* MgTiO3 in C2/m: r2SCANh computed smallest direct gap 5.300 eV [measured: MgTiO3 (R-3): band gap 3.7 eV (298 K)]
* Sr2GeO4 in Ama2: r2SCAN hole mass (along a) 0.59 m_e, hole mass (along c) 4.3 m_e, hole mass (along b) 4.4 m_e
* SnS in P212121, (100) surface, ending in Sn over Sn and S, from the bulk band edges: r2SCAN+rVV10 surface electron affinity 3.77 eV [measured: SnS (orthorhombic (GeS-type, Pnma)): surface electron affinity 3.78 eV ((100) face, photoemission plus optical absorption)]
* AgC6F5 in Cmcm, +3.38% shear strain between [001] and [100]: r2SCAN+D3(BJ) hole mass (harmonic mean over directions) 0.962 m_e, energy relative to the unstrained cell 0.182 meV/atom, shear stress 0.130 GPa
* Mn4Au2CN in P-3m1: r2SCAN resistivity times mean free path along worst axis 39.2 ×10⁻¹⁶ Ω m²
* HfIr2Si2 in No. 129: r2SCAN electrons per atom (filled shells, Hf 5d) 2.9, band centre from the Fermi level (filled shells, Hf 5d) -2.69 eV, electrons per atom (filled shells, Ir 5d) 8.1, band centre from the Fermi level (filled shells, Ir 5d) -3.78 eV, electrons per atom (filled shells, Si 3p) 2.8, band centre from the Fermi level (filled shells, Si 3p) -4.69 eV
* KLi2FeO3 in No. 63: r2SCAN+U largest atomic moment 3.65 μB, magnetisation 0.00 T, lead of parallel spins over the best other order -157 meV per magnetic atom
* Zn2Sn2As3N in No. 5: r2SCAN wavelength (dip in reflectance) 440 nm, reflectance (dip in reflectance) 34 %